Computed values

AlHfTaO6 (space group P4_2nm) by PBEsol -> formation energy per atom -3.18 eV/atom
FeNbF6 (space group P-1) by r²SCAN+U -> formation energy per atom -2.99 eV/atom
Rh3IrPt4 (space group C2/m) by r²SCAN -> formation energy per atom 0.02 eV/atom
CaY2S3 (space group P-3m1) by r²SCAN -> formation energy per atom -2.33 eV/atom
δ-titanium(II) hydride (space group Fm-3m) by rev-vdW-DF2 -> formation energy per atom -0.52 eV/atom; vs lab value: formation enthalpy = -130.3 kJ/mol (reaction calorimetry with H2 gas at 323 K)
SrRh (space group Cmcm) by r²SCAN -> formation energy per atom -0.24 eV/atom
C18H13F3INO2 (space group P-1) by r²SCAN+rVV10 -> formation energy per atom -0.25 eV/atom
Sr5As3F (space group I4/mcm) by r²SCAN+rVV10 -> formation energy per atom -1.85 eV/atom
CoAg3Ti4 (space group C222) by PBEsol -> formation energy per atom 0.09 eV/atom
AuP (space group Imma) by r²SCAN -> formation energy per atom -0.16 eV/atom
LiMg3Rh4Zn4 (space group Cm) by PBEsol -> formation energy per atom -0.34 eV/atom
Ag5In (space group P-6m2) by PET-MAD-S 1.6 (machine-learned potential) -> formation energy per atom 0.03 eV/atom
rutile-type chromium(IV) oxide by r²SCAN -> formation energy per atom -2.19 eV/atom; vs lab value: formation enthalpy = -140.9 kcal/mol (298 K)
Ni6GeTe2 (space group I4mm) by r²SCAN -> formation energy per atom -0.17 eV/atom
YTiNi (space group P4/nmm) by r²SCAN -> formation energy per atom -0.31 eV/atom
Ba3ScInN4 (space group C2/c) by r²SCAN+rVV10 -> formation energy per atom -0.94 eV/atom
V12RhGa3 (space group Pmmm) by r²SCAN -> formation energy per atom -0.28 eV/atom
Y6NbS12 (space group R-3) by HSE06 -> formation energy per atom -1.92 eV/atom
TiTaRu2Ga4 (space group P4mm) by PET-OMat-S (machine-learned potential) -> formation energy per atom -0.29 eV/atom
Sr2H2Po (space group I4/mmm) by r²SCAN -> formation energy per atom -1.11 eV/atom
Cs2LiAlCl6 (space group Fm-3m) by PBEsol -> formation energy per atom -1.89 eV/atom
Na2TlMnCl6 (space group R3) by r²SCAN+U+rVV10 -> formation energy per atom -1.56 eV/atom
YAgTe2 (space group R3m) by HSE06 -> formation energy per atom -1.13 eV/atom
KAg3Cl4 (space group I-42m) by r²SCAN+rVV10 -> formation energy per atom -1.03 eV/atom